Computed values

Calculations on MgZr3Ni8 in R3m with r2SCAN yield a volume of 13.5 Å³/atom.
With r2SCAN, we obtain for AgScSiSe4 in I-4 a volume of 26.1 Å³/atom.
With r2SCAN, we obtain for KRhIO6 in P312 a volume of 15.4 Å³/atom.
Calculations on Ga3AlP4 in P-4m2 (+1.5% biaxial strain in the (001) plane) with r2SCAN yield a volume of 20.6 Å³/atom.
With r2SCAN, we obtain for 6H-perovskite Ba3ZnSb2O9 a volume of 14.4 Å³/atom. As measured, Ba3ZnSb2O9 (P63/mmc) has a volume of 14.29 Å³/atom (diffraction).
Calculations on TlSnSbO6 in P312 with r2SCAN yield a volume of 12.8 Å³/atom.
Calculations on MgYNi4 in F-43m (-1% uniaxial strain along [110]) with r2SCAN yield a volume of 13.9 Å³/atom.
With HSE06, we obtain for LiLa2NbO6 in P21/c (-2.4% biaxial strain in the (001) plane) a volume of 12.6 Å³/atom.
Calculations on CaZnOS in P63mc with LDA yield a volume of 16.4 Å³/atom.
With r2SCAN, we obtain for Gd2LuNi9 in R-3m a volume of 14.0 Å³/atom.
Calculations on Bi2CuAgO4 in P-6m2 with LDA yield a volume of 17.5 Å³/atom.
With r2SCAN-L, we obtain for PdSnTe in F-43m a volume of 25.1 Å³/atom.
With r2SCAN+U, we obtain for Co3(C2O4)(SeO3)2 in C2/m a volume of 12.3 Å³/atom.
Calculations on SnTe3 in P4/mmm with PBEsol yield a volume of 31.2 Å³/atom.
With r2SCAN+rVV10, we obtain for ZrTe5 in Cmcm a volume of 33.9 Å³/atom.
With HSE06, we obtain for AlInTe2 in P4/mmm a volume of 27.4 Å³/atom.
Calculations on Sc3ZnN in R-3c with r2SCAN yield a volume of 16.7 Å³/atom.
With r2SCAN, we obtain for InSbO4 in I-4 (remark: doubtful: it relaxed to a cell whose proportions differ from the given one's by over 8%) a volume of 22.2 Å³/atom.
Calculations on Hf2Zr2C in P4/mmm (m/n superlattice, m = 1, n = 1) with PET-OMAD-S (machine-learned potential) yield a volume of 18.8 Å³/atom.
Calculations on KCdSbCl6 in P312 with optPBE-vdW yield a volume of 30.8 Å³/atom.
Calculations on Zr5Ni2Ir in I4/mcm with r2SCAN yield a volume of 18.7 Å³/atom.
With HSE06+D3, we obtain for ThPo2 in P-3m1 a volume of 38.8 Å³/atom.
Calculations on GaAsO3 in R3m with LDA yield a volume of 11.9 Å³/atom.
Calculations on GdMn2Si2 in I4/mmm (+0.8% (001) biaxial strain) with PBEsol yield a volume of 15.4 Å³/atom.
Calculations on ZrTa2N in P4/nmm with PBEsol yield a volume of 15.1 Å³/atom.
With r2SCAN, we obtain for NaSrZn2F8 in I-4 a volume of 13.6 Å³/atom.
Calculations on La2AgO4 in I4/mmm with HSE06 yield a volume of 15.2 Å³/atom.
Calculations on ZrPd2 in Immm with r2SCAN+rVV10 yield a volume of 16.9 Å³/atom.
With PET-MAD-S 1.6 (machine-learned potential), we obtain for ordered InTe0.25S0.75 in C2/m (Cm-type order, 0% pairs of dissimilar atoms) a volume of 26.6 Å³/atom.
With r2SCAN+rVV10, we obtain for BaSn4Te5 in Immm a volume of 34.2 Å³/atom.
Calculations on L12 MnPt3 in Pm-3m with r2SCAN yield a volume of 14.9 Å³/atom. Measurements on it find a volume of 14.80 Å³/atom (diffraction).
Calculations on L11 PtCu (-1.5% uniaxial deformation along [11-20]) with PBEsol yield a volume of 13.4 Å³/atom.